Calculated properties

At the r²SCAN+rVV10 level, LiTlBr₄ (P2₁/c, no. 14) shows a shear modulus of 8 GPa and a Young's modulus of 20 GPa. According to r²SCAN+rVV10, amorphous Hf94Ti6 oxide (remark: a learned potential made the glass) has a mean Born charge (Hf) of 5.04 e, a mean Born charge (O) of -2.51 e and a mean Born charge (Ti) of 4.58 e. According to MS1, K2CdSiTe4 (I-42m) (remark: doubtful: it includes the strain energy of another functional's geometry) has a formation energy of -0.65 eV per atom. At the r²SCAN shifted to the HSE06 gap level, PbTc(PO₄)₂ (C2/m, no. 12) shows a refractive index at long wavelengths of 1.91, an electronic permittivity of 3.66, a refractive index at 589 nm of 1.96, a birefringence at long wavelengths of 0.057, a birefringence at 589 nm of 0.062 and a Abbe number of 24. According to DFT-r2SCAN, Mo and Y on each other's sites in Y2MoO6 (I41/acd) (charge: 0) has an energy to exchange two nearby atoms of 1.92 eV. According to DFT-r2SCAN, GaIn₂N₃ (Imm2, no. 44) has a mean electron effective mass of 0.05 electron masses. At the SCAN level, rock-salt TiC shows a volume of 10.1 Å³ per atom. In the lab, it shows a volume of 10.13 Å³/atom (diffraction). At the DFT-r2SCAN level, Sc4Pd2AuZn (R-3m) shows an elastic constant (C11) of 165 GPa, an elastic constant (C12) of 85.6 GPa, an elastic constant (C13) of 78.1 GPa, an elastic constant (C33) of 161 GPa, an elastic constant (C44) of 34.7 GPa and an elastic constant (C14) of -8.8 GPa. At the r²SCAN+rVV10 level, an Ag (110)/MnTe (0001) stack (remark: this method failed a lab check: work of separation) shows a work of separation of 1.00 J/m². According to DFT-r2SCAN, MgWO₃ (P-1, no. 2) has a density of 7.97 g/cm³, an energy above competing phases of 125 meV/atom and a cohesive energy of 6.03 eV/atom. According to DFT-r2SCAN, TaNbMnFe (F-43m, no. 216) has a nearest neighbours (Nb–Mn) of 2.65 Å, a nearest neighbours (Ta–Fe) of 2.65 Å and a nearest neighbours (Ta–Mn) of 2.65 Å. At the r²SCAN+D3(BJ)-ATM level, K₂TeO₄ (I-42m, no. 121) shows a lowest optical phonon at the zone centre (negative if imaginary) of 62.84 cm⁻¹, a mean electronic relative permittivity of 2.046, a long-wavelength refractive index (mean over directions) of 1.430 and a birefringence (extraordinary less ordinary index) of -0.008. According to MACE-MPA-0 (machine-learned potential), BaZnGa (P4/nmm, no. 129) has a formation energy of -0.33 eV per atom. At the r²SCAN+U level, MoF3 (R-3c) shows a mean electron effective mass of 1.30 electron masses. According to r²SCAN shifted to the HSE06 gap + spin-orbit coupling, NbI5 (P-1) has a calculated onset above band gap of 0.12 eV, an onset of direct absorption at 10 per μm of 1.39 eV, a direct absorption at 589 nm of 39 per μm and an efficiency of an ideal solar cell 0.5 μm thick by direct absorption of 28.3 %. According to r²SCAN+rVV10, Rb₂K₃AgP₂ (P6₃/mmc, no. 194) has a mean electron effective mass of 0.28 electron masses. At the DFT-r2SCAN level, Sr₂CaAl₂P₄ (C2/m, no. 12) (at a temperature of 300 K) shows a median speed (heat carriers along the best direction) of 2.0 km/s and a median lifetime (heat carriers along the best direction) of 5.8 ps. According to HSE06 + spin-orbit coupling, holes in TiNiGe (Pnma, no. 62) has a highest power factor over relaxation time (300 K) of 7.7 ×10¹⁰ W/(m K² s), a highest power factor over relaxation time (600 K) of 11 ×10¹⁰ W/(m K² s) and a highest power factor over relaxation time (900 K) of 8.0 ×10¹⁰ W/(m K² s). According to r²SCAN+rVV10, C₁₀H₁₇N₃O₅ (P-1, no. 2) has an electron density of states mass of 6.8 m_e, an effective density of conduction states at 300 K of 4.5e+20 per cm³, a distance to the next conduction band of 0.25 eV, a hole mass of 49 m_e, a hole density of states mass of 19 m_e and an effective density of valence states at 300 K of 2e+21 per cm³. According to DFT-r2SCAN, PdAlSi (F-43m) (remark: metallic, and in good metals electrons carry most of the heat) has a bulk over shear modulus of 4.20, a longitudinal sound speed of 5.80 km/s, a transverse sound speed of 2.46 km/s, a mean sound speed of 2.78 km/s, a Debye temperature of 328 K and a minimum lattice thermal conductivity of 0.93 W/(m K). At the DFT-r2SCAN level, BaGa2B2Se7 (R32) (remark: doubtful) shows a hole mass (harmonic mean over directions) of 3.661 m_e. At the r²SCAN with HSE06 band edges level, Pm substituting for Li in B1 LiH (in the growth environment that most promotes this defect) shows a formation energy with Fermi level at valence band top (charge +2) of -2.55 eV, a formation energy with Fermi level at valence band top (charge +1) of 0.03 eV, a formation energy with Fermi level at valence band top (charge 0) of 3.35 eV, a formation energy with Fermi level at valence band top (charge -1) of 7.60 eV and a formation energy with Fermi level at valence band top (charge -2) of 12.22 eV. At the DFT-r2SCAN level, In4Sn5Bi (P4/mmm) shows a unscreened plasma energy of free electrons of 8.37 eV, a least unscreened plasma energy over polarisations of 7.37 eV, a lowest plasmon of 12.27 eV, a plasmonic quality −ε1/ε2 at 633 nm of 1.4, a sunlight absorbed by an opaque piece of 13 % and a daylight through a 10 nm film of 12 %. At the BEEF-vdW level, NbGe₂ (I4/mmm, no. 139) shows a lowest optical phonon at the zone centre (negative if imaginary) of 155.2 cm⁻¹.